Calculated properties

TiPdSr2O6 (P21/c) was studied in r2SCAN, where its cell volume per atom equals 12 Å³/atom.
Na2MgPuCl8 (P2/m) was studied in r²SCAN+rVV10, where its cell volume per atom equals 25 Å³/atom.
Within MACE-MPA-0+D3(BJ) (machine-learned potential), Ba3P2O2Se6 (P-3m1) is found to have a cell volume per atom of 27 Å³/atom.
WV2Rb2TeO12 (C2) was studied in r²SCAN+U, where its cell volume per atom equals 14 Å³/atom.
MgPd5Sn (P4/mmm) was studied in r2SCAN, where its cell volume per atom equals 17 Å³/atom.
KAgMnCl6 (P312) was studied in HSE06, where its cell volume per atom equals 29 Å³/atom.
Within HSEsol+SOC, In2La3 (Immm) (-2.4% isotropic strain within the (010) plane) is found to have a cell volume per atom of 30 Å³/atom.
VMg2O4 (I41/amd) was studied in r2SCAN, where its cell volume per atom equals 10 Å³/atom.
Within r2SCAN, SnCo3N (Fd-3m) is found to have a cell volume per atom of 12 Å³/atom.
C16H20S2 (P-1) (at 1 GPa) was studied in HSE06+D3(BJ), where its cell volume per atom equals 9 Å³/atom.
InNiSm (P-62m) was studied in r2SCAN, where its cell volume per atom equals 21 Å³/atom.
YIn3Sb2Te6 (Cm) was studied in r2SCAN, where its cell volume per atom equals 35 Å³/atom.
K3F2Br (Immm) was studied in PBEsol, where its cell volume per atom equals 25 Å³/atom.
L12 TiPd3 (Pm-3m) was studied in r²SCAN+rVV10, where its cell volume per atom equals 15 Å³/atom. In experiments on it, the volume is 13.94 Å³/atom (diffraction).
Sn2Se2S (Cmc21) was studied in r²SCAN+rVV10, where its cell volume per atom equals 25 Å³/atom.
Within r2SCAN, Ta3Nb3Sn2 (R32) is found to have a cell volume per atom of 19 Å³/atom.
YNaCsCl5 (C2/c) was studied in r²SCAN+rVV10, where its cell volume per atom equals 32 Å³/atom.
Pd2LaSi3 (I4/mmm) was studied in r2SCAN, where its cell volume per atom equals 18 Å³/atom.
Al3Ga2CuMo2 (P-4m2) was studied in revTPSS, where its cell volume per atom equals 14 Å³/atom.
Within SevenNet-0 (machine-learned potential), Zn4MoHf (F-43m) is found to have a cell volume per atom of 15 Å³/atom.
Hf4Ru3Co (Pmmm) was studied in PBEsol, where its cell volume per atom equals 16 Å³/atom.
Cs2SF2Br4 (I4/mmm) was studied in PET-MAD-S 1.6 (machine-learned potential), where its cell volume per atom equals 32 Å³/atom.
TaZn3 (P63/mmc) was studied in r2SCAN, where its cell volume per atom equals 15 Å³/atom.
GdK3As2S8 (C2/c) was studied in r²SCAN+rVV10, where its cell volume per atom equals 27 Å³/atom. When GdK3As2S8 (C2/c) is measured, the volume is 27.30 Å³/atom (200 K, diffraction).